First-principles data

| Formula | Symmetry | Case | observed | Functional | Remark | Average volume per atom [Å3/atom] |
|---|---|---|---|---|---|---|
| Al2 B2 Ga1 Sb5 | R3m | ordering with R3m symmetry, 20% of pairs unlike | - | r²SCAN | - | 24.8 |
| V4RuRh4 | I4/mmm | - | - | r²SCAN | - | 13.6 |
| ZrSe | P63/mmc | - | - | PBEsol | - | 19.3 |
| Cl1 Cs1 Te2 U1 | P21/m | - | - | r2SCAN+rVV10 | - | 39.4 |
| N1 Ti3 | P6322 | - | - | r²SCAN | - | 13.8 |
| Ir3 Rh5 | P4/mmm | - | - | r²SCAN | - | 13.9 |
| ScPdGe | P-62m | - | - | r²SCAN | - | 17.1 |
| ordered PbS0.2Se0.4Te0.4 | R-3m | ordering with R-3m symmetry, 29% of pairs unlike | - | MACE-MPA-0 (machine-learned potential) | - | 31.6 |
| Cu9 La1 Mg2 | P63/mmc | - | - | r²SCAN | - | 14.7 |
| Cs2 O5 Os1 | Fmm2 | without spin polarization | - | r²SCAN | - | 24.2 |
| Li1 Nd1 Se2 | R-3m | - | - | PBEsol | - | 23.4 |
| C10H12As2 | P-1 | - | - | PET-OMat-S+D3(BJ) (machine-learned potential) | - | 10.4 |
| Ag5BrI4 | I4/mmm | -2% biaxial strain in the (110) plane | - | AM05 | - | 26.4 |
| lithium zinc nitride | F-43m | ε_[111] = +1%, uniaxial | unstrained LiZnN (F-43m): volume = 9.67 Å³/atom (diffraction) | PET-OMat-S+D3(BJ) (machine-learned potential) | - | 9.6 |
| 1T-SnSe2 | P-3m1 | - | volume = 25.74 Å³/atom (diffraction) | HSE06+D3 | - | 24.6 |
| Cd2 O6 Sn1 Zr1 | R3 | - | - | r²SCAN | - | 12.7 |
| Au2 Ba1 Se2 | I41/amd | - | - | r²SCAN | - | 29.9 |
| C4H10O | P1 | - | volume = 7.99 Å³/atom (110 K, diffraction) | HSE06+D3(BJ) | doubtful: the cell isn't fully relaxed | 7.7 |
| SrCaSc2As2O2 | Pm | - | - | MACE-MPA-0 (machine-learned potential) | - | 22.1 |
| B2 Ba1 Rh3 | P6/mmm | - | - | r²SCAN | - | 14.1 |
| In1 Ni1 Pd1 Y1 | F-43m | - | - | r²SCAN | - | 18.1 |
| As2 Mg2 Y1 | P-3m1 | - | - | r²SCAN | - | 22.2 |
| Cs5 In1 Pb8 | R-3m | - | - | r²SCAN | - | 44.9 |
| Cr5 Fe1 Mo4 | P4/mmm | - | - | r²SCAN | doubtful | 13.3 |
| CrCmO4 | I4122 | - | - | r2SCAN+U | - | 14.1 |
| Mg2CdS3 | Cmc21 | - | - | r2SCAN+rVV10 | - | 23.3 |
| F5 In1 Pd1 | P21/c | - | - | r²SCAN | - | 14.0 |
| Zr5Sn3 | P63/mcm | - | - | HSEsol | - | 22.0 |
| Al3 Rh5 | Cmmm | ε_biax = -1% in the (010) plane | - | r²SCAN | - | 13.4 |
| B1 Ho2 Ir6 | Fm-3m | - | - | r²SCAN | - | 15.2 |
| Cu3Au-type TiIr3 | - | - | volume = 14.21 Å³/atom (diffraction) | optB88-vdW | - | 14.5 |
| C12H9CdCl2N3 | P-1 | - | - | r2SCAN+rVV10 | - | 10.8 |